formula & symmetry & case & method & remark & result & experimental value \\
\hline
monoclinic Mg$_{4}$SnSe$_{6}$ & Cc, #9 & substitutional vanadium on the tin site, growth conditions giving the lowest defect formation energy & r2SCAN+rVV10 with HSE06 band edges & - & ΔE$_{f}$(q = +1) with the Fermi energy at the VBM -0.75 eV; ΔE$_{f}$(q = 0) with the Fermi energy at the VBM 0.48 eV; ΔE$_{f}$(q = -1) with the Fermi energy at the VBM 2.33 eV & - \\
RaAu2F12 & P-4m2 & - & r2SCAN+rVV10 & - & atomic volume 17 A^3/atom & - \\
YPt5Ga2 & Fmmm & - & r²SCAN & - & atomic volume 16 A^3/atom & - \\
ScAlCl6 & C2 & on the lattice of YAlCl6 & r2SCAN+D3(BJ) & - & wavenumber of the lowest-lying optical phonon at the Brillouin zone centre (negative if imaginary) 86.60 cm⁻¹ & - \\
cubic CsK$_{4}$Ag$_{3}$F$_{12}$ & Im-3, #204 & - & r²SCAN & - & volume magnetization μ$_{0M}$ 0.061 T; spin polarization at the Fermi level 100 % & - \\
orthorhombic LiNpZrSe$_{4}$ & Imma, #74 & - & r2SCAN+rVV10 & - & DOS at the Fermi level (SOC included) 0.13 per eV per atom & - \\
monoclinic Li$_{3}$Y$_{2}$NpTe$_{6}$ & C2/m, #12 & - & r2SCAN+rVV10 & - & Li–Te nearest-neighbor distance 3.00 angstrom; Y–Te nearest-neighbor distance 3.08 angstrom; Np–Te nearest-neighbor distance 3.14 angstrom & - \\
orthorhombic Sr(OH)$_{2}$·H$_{2}$O & Pmc2$_{1}$, #26 & CB electrons & HSE06+SOC & - & absolute Seebeck coefficient S(T = 600 K) at doping level N = 1e+18 cm⁻³ -492 μV K⁻¹; absolute Seebeck coefficient S(T = 600 K) at doping level N = 1e+19 cm⁻³ -297 μV K⁻¹; absolute Seebeck coefficient S(T = 600 K) at doping level N = 1e+20 cm⁻³ -123 μV K⁻¹ & - \\
rhombohedral CrSiTe$_{3}$ & R-3, #148 & - & r2SCAN+rVV10 & - & average Cr Bader charge 1.02 e; average Si Bader charge 0.64 e; average Te Bader charge -0.55 e & - \\
rhombohedral ordered ZnSe$_{0.25}$S$_{0.75}$ & R3m, #160 & hole transport & HSE06+SOC & - & peak τ-scaled power factor σS²/τ at 600 K under the constraint abs(S) ≥ 100 μV K⁻¹ 7.4 ×10¹⁰ W/(m K² s) & - \\
Ni$_{2}$Si/Si (111) Schottky junction, with interfacial Zr & - & - & r2SCAN with HSE06 band edges & this method failed its lab check & Schottky barrier height for electrons 0.33 eV; Schottky barrier height for holes 0.79 eV & - \\
orthorhombic Li$_{2}$CdGeS$_{4}$ & Pmn2$_{1}$, #31 & - & HSE & - & cell length a 7.778 angstrom; b-axis lattice constant 6.864 angstrom; unit-cell edge length c 6.405 angstrom & a = 7.737, b = 6.85, c = 6.369 Å (single crystal, 295 K, single-crystal X-ray diffraction, on the paper's own axes) \\
triclinic MgFeP$_{2}$O$_{7}$ & P-1, #2 & - & r2SCAN+U & - & density of states effective mass for electrons 16 mₑ; conduction-band effective DOS at 300 K 1.5e+21 cm⁻³; energy offset of the next same-spin conduction band 0.04 eV; m*$_{DOS}$,h 24 mₑ; effective density of states for holes at T = 300 K 3e+21 cm⁻³; E(VB) − E(VB−1) in the spin channel of the valence-band maximum 0.00 eV & - \\
tetragonal CoGa$_{4}$Al & I4/mcm, #140 & - & r²SCAN & - & ħω_p 2.9 eV; rms electron speed at E$_{F}$ 0.37 ×10⁶ m/s; Allen–Dynes logarithmically averaged phonon energy 14 meV; root-mean-square phonon energy ħω_2 weighted by electron–phonon coupling 17 meV; electron-phonon coupling constant λ times mean square phonon energy 200 meV²; phonon energy at 50% of the integrated e-ph coupling strength λ 14 meV & - \\
orthorhombic AgAu$_{3}$Sn & Cmcm, #63 & - & r²SCAN & - & plasma frequency 5.77 eV; v$_{F}$,rms 9.34 ×10⁵ m/s; product of electrical resistivity ρ and carrier mean free path λ 15.3 ×10⁻¹⁶ Ω m²; plasma frequency along the direction where it is lowest 5.08 eV; highest plasma frequency ω$_{p}$ in any direction 6.46 eV; ρλ product along the best axis 12.3 ×10⁻¹⁶ Ω m² & - \\
orthorhombic BaCoO$_{3}$ & Cmcm, #63 & - & r2SCAN+U & - & band gap pressure coefficient -8.2 meV/GPa; computed volumetric deformation potential of the energy gap 0.45 eV; computed volume deformation potential of the minimum direct band gap 0.08 eV; slope of ln(magnetic moment) vs. ln(volume) 0.15; bulk modulus under hydrostatic loading 55.5 GPa & - \\
monoclinic Cs$_{2}$KU$_{2}$Si$_{4}$O$_{14}$ & P2/m, #10 & - & r2SCAN+U shifted to the HSE06 gap & - & refractive index along the b axis at 589 nm 1.68; refractive index at 589 nm at 35° to the c axis 1.71; principal refractive index at 589 nm (53° from a) 1.78 & - \\
ZnSi2C2 & R-3m & (0001) surface & r²SCAN & - & work function Φ 3.9 eV & - \\
PtHg4 & Im-3m & holes & r2SCAN+SOC & The undoped crystal's own electrons and holes change the coefficient by 10 μV/K or more up to 10²¹ per cm³ at 300 K, up to 10²¹ at 600 K and up to 10²¹ at 900 K, and the second set's often at heavier doping and lower temperature too. Those values hang on the overlap, and on giving electrons and holes the same relaxation time. HSE06 gives these bands no gap & absolute Seebeck coefficient S(T = 900 K) at doping level N = 1e+18 cm⁻³ 39 μV K⁻¹; absolute Seebeck coefficient S(T = 900 K) at doping level N = 1e+19 cm⁻³ 39 μV K⁻¹; absolute Seebeck coefficient S(T = 900 K) at doping level N = 1e+20 cm⁻³ 39 μV K⁻¹; absolute Seebeck coefficient S(T = 900 K) at doping level N = 1e+21 cm⁻³ 35 μV K⁻¹ & - \\
Zr-for-Ti substitution at the TiSi$_{2}$(111)/Si(001) interface, TiSi$_{2}$ in the C54 phase & - & at a coverage of 1.12 × 10¹⁴ atoms cm⁻² & HSE & an idealized interface; the same calculation in r2SCAN failed its lab check & n-type SBH 0.47 eV; Schottky barrier height for holes 0.68 eV & - \\
orthorhombic CaCl$_{2}$·2H$_{2}$O & Pbcn, #60 & - & r2SCAN+rVV10 shifted to the HSE06 gap & - & photon energy at which the direct absorption coefficient reaches 1 μm⁻¹ 7.03 eV; computed E$_{onset}$ − E$_{g}$ 0.15 eV; photon energy at which the direct absorption coefficient reaches 10 μm⁻¹ 7.88 eV; 589 nm absorption coefficient due to k-conserving transitions 0.00 per μm; η$_{max}$ of an ideal 0.5 μm thick solar cell (direct transitions only) 0.0 % & - \\
Sr2HfRuO6 & I4/m, #87 & double counting: following, bands: pbesol, kelvin: 600 & PBEsol+DMFT at 600 K with no U on the anions & - & magnetic-ion PDOS normalized to the total DOS at the poorer DMFT gap edge (0 when the gap is absent or determined by a wide band) 0.00 % & - \\
tetragonal Sc$_{5}$Co$_{2}$Ga & I4/mcm, #140 & - & r²SCAN & - & Ga NQCC (absolute value) 1.61 MHz; highest Ga NQR frequency 0.862 MHz & - \\
tetragonal Sr$_{2}$SiB$_{2}$O$_{7}$ & P-42$_{1}$m, #113 & - & r²SCAN & - & compression modulus 145 GPa & - \\
L12 TiPd$_{3}$ & Pm-3m, #221 & biaxial ε$_{∥}$ = +1%, (001) plane & revTPSS & - & atomic volume 15 A^3/atom & unstrained TiPd3 (Pm-3m): volume = 13.94 Å³/atom (diffraction) \\
tetragonal Ca$_{8}$Al & I4/mmm, #139 & - & r²SCAN & - & stiffness coefficient c$_{11}$ 42.1 GPa; stiffness coefficient c$_{12}$ 4.9 GPa; stiffness coefficient c$_{13}$ 15.9 GPa; stiffness coefficient c$_{33}$ 29.0 GPa; stiffness coefficient c$_{44}$ 21.7 GPa; stiffness coefficient c$_{66}$ 5.1 GPa & - \\
tetragonal Cd$_{5}$OS$_{4}$ & I-4m2, #119 & substitutional fluorine on the oxygen site & HSE & - & (+/0) donor level above the valence band 1.72 eV; (+/0) donor level below the conduction band 0.02 eV & - \\
tetragonal Sr$_{2}$Pt$_{3}$InSn$_{4}$ & P-4m2, #115 & - & r²SCAN & - & DOS at the Fermi level (SOC included) 0.38 per eV per atom & - \\
tetragonal ordered HfCuGe$_{0.5}$Si$_{0.5}$As & P-4m2, #115 & - & AM05 & - & near-Fermi-level density of states (DOS, window half-width ≈ 0.2 eV) 0.163 states/eV per atom & - \\
Sb2Te2Se on HfNBr & - & - & HSE06 with r2SCAN's spin-orbit shift & - & computed E$_{g}$(HfNBr) 2.97 eV; computed E$_{g}$(Sb$_{2}$Te$_{2}$Se) 0.762 eV & - \\
Ta2Nb2W5 & Immm & - & DFT-LDA & - & near-Fermi-level density of states (DOS, window half-width ≈ 0.4 eV) 0.645 states/eV per atom & - \\
tetragonal AgCuTlInS$_{4}$ & I-4, #82 & - & DFT-LDA & - & c$_{44}$ 29.20 GPa; isotropic Poisson ratio (VRH) 0.369; aggregate compressional wave velocity V$_{P}$ 4.123 km s⁻¹; polycrystalline transverse sound velocity 1.878 km s⁻¹; θ$_{D}$^el 224.1 K & - \\